First-principles data

Calculations on ordered Ba₀.₅Ca₀.₅GeO₃ (Fm-3m, No. 225) with DFT-PBEsol yield a longitudinal speed of sound in a polycrystal of 7.394 km/s, a transverse speed of sound in a polycrystal of 4.447 km/s and an elastic Debye temperature of 653.9 K.
With MACE-MPA-0 (machine-learned potential), we obtain for NbVTa₂ (Fm-3m, No. 225) a longitudinal speed of sound in a polycrystal of 4.306 km/s, a transverse speed of sound in a polycrystal of 1.782 km/s and an elastic Debye temperature of 233.5 K.
With DFT-PBEsol, we obtain for BaSrNH (Cm) a longitudinal speed of sound in a polycrystal of 3.752 km/s, a transverse speed of sound in a polycrystal of 2.174 km/s and an elastic Debye temperature of 263.1 K.
Calculations on ordered SrBr₁.₅Cl₀.₅ (P-4m2, No. 115) with DFT (LDA) yield a longitudinal speed of sound in a polycrystal of 3.630 km/s, a transverse speed of sound in a polycrystal of 1.726 km/s and an elastic Debye temperature of 186.3 K.
Calculations on SrCaAg2 (Fm-3m) with PET-MAD-S 1.6 (machine-learned potential) yield a longitudinal speed of sound in a polycrystal of 3.383 km/s, a transverse speed of sound in a polycrystal of 1.733 km/s and an elastic Debye temperature of 192.3 K.
With DFT-PBEsol, we obtain for Pd₉AlSn₂ (P-3m1, No. 164) a longitudinal speed of sound in a polycrystal of 4.855 km/s, a transverse speed of sound in a polycrystal of 2.297 km/s and an elastic Debye temperature of 310.4 K.
With PET-OMat-S (machine-learned potential), we obtain for rocksalt PbTe a longitudinal speed of sound in a polycrystal of 2.788 km/s, a transverse speed of sound in a polycrystal of 1.502 km/s and an elastic Debye temperature of 151.9 K. When it is measured, the longitudinal speed of sound is 2910 m/s (rock-salt, ultrasonic), the transverse speed of sound is 1600 m/s (NaCl type) and the Debye temperature is 176.7 K (rock salt, 0 K, from elastic constants, ultrasonic wave velocity).
With DFT-PBEsol, we obtain for ordered Cs₁.₅K₀.₅AgSb (Pm, No. 6) a longitudinal speed of sound in a polycrystal of 2.275 km/s, a transverse speed of sound in a polycrystal of 1.168 km/s and an elastic Debye temperature of 115.3 K.
With PET-MAD-S 1.6 (machine-learned potential), we obtain for LaYAgZn (F-43m, No. 216) a longitudinal speed of sound in a polycrystal of 3.511 km/s, a transverse speed of sound in a polycrystal of 1.760 km/s and an elastic Debye temperature of 200.4 K.
Calculations on Al3GaP2Sb2 (Pm) with PET-MAD-S 1.6 (machine-learned potential) yield a longitudinal speed of sound in a polycrystal of 5.417 km/s, a transverse speed of sound in a polycrystal of 3.075 km/s and an elastic Debye temperature of 350.1 K.
Calculations on Ti6PdIn (Pm-3) with PET-MAD-S 1.6 (machine-learned potential) yield a longitudinal speed of sound in a polycrystal of 5.530 km/s, a transverse speed of sound in a polycrystal of 3.008 km/s and an elastic Debye temperature of 389.4 K.
With DFT-PBEsol, we obtain for Li₂PdS₂ (Cmc2₁, No. 36) (remark: doubtful) a longitudinal speed of sound in a polycrystal of 4.144 km/s, a transverse speed of sound in a polycrystal of 1.955 km/s and an elastic Debye temperature of 261.1 K.